Simulation summary

hexagonal CdSe(101̄0) on top of tetragonal Sr₃SiO₅(101) by r2SCAN+rVV10 => work of separation 0.89 J/m², shortest distance across 2.11 Å, interface dipole 1.72 eV
AgBiO₂ (P6₃/mmc) by r2SCAN => energy above hull 102 meV/atom, cohesive energy 3.47 eV/atom, density 7.88 g/cm³, formation energy with spin-orbit coupling -0.638 eV/atom
AgAsSe₂ (R3̄m) by HSE06 => electronic permittivity 24.4, refractive index 4.94, birefringence 1.265, reflectance below the gap 0.440, electronic polarisability 18.2 Å³ per formula unit
ordered BeTe₀.₇₅Se₀.₂₅ (P4̄m2), tellurium antisite on the selenium site (Te_Se), in the growth that favours it most by r2SCAN with HSE06 band edges (remark: Its formation energy is below zero at every Fermi level, so either the crystal takes up this defect in bulk, or a competing phase that would limit it isn't listed) => formation energy with Fermi level in mid gap -0.16 eV
CsAmTe2 (R-3m) by r2SCAN+rVV10 => interband ε2 (3 eV) 3.6, interband ε2 (5 eV) 5.6
Hf₂TiPd₃ (Cmmm) by r2SCAN => elastic constant (C44) 47.8 GPa, elastic constant (C55) 51.3 GPa, elastic constant (C66) 10.5 GPa
TiNiRuRh (Pmmm) by r2SCAN => elastic constant (C11) 298 GPa, elastic constant (C12) 224 GPa, elastic constant (C13) 206 GPa, elastic constant (C22) 350 GPa, elastic constant (C23) 161 GPa, elastic constant (C33) 367 GPa
Ta2O5 (C2/m) by r2SCAN => volume 13.8 Å³ per atom [experiment: Ta2O5 (Pmmm): volume = 12.73 Å³/atom (diffraction)]
Bi5Ga3Cl12 (R-3c) by r2SCAN+rVV10 => energy above hull 0.0 meV/atom, cohesive energy 2.96 eV/atom, density 4.67 g/cm³, formation energy with spin-orbit coupling -1.090 eV/atom
Sc₃Ni₂PdSn₃ (P6̄2m) by r2SCAN => mean Bader charge (Sc) 1.54 e, mean Bader charge (Ni) -1.14 e, mean Bader charge (Pd) -1.15 e, mean Bader charge (Sn) -0.40 e
Ti₆NbAlC₄ (P6̄m2) by HISS => volume 12.6 Å³ per atom
FrPt₂S₃ (R3̄m) by r2SCAN+rVV10 => mean Bader basin volume (Fr) 40.9 Å³, mean Bader basin volume (Pt) 19.3 Å³, mean Bader basin volume (S) 24.3 Å³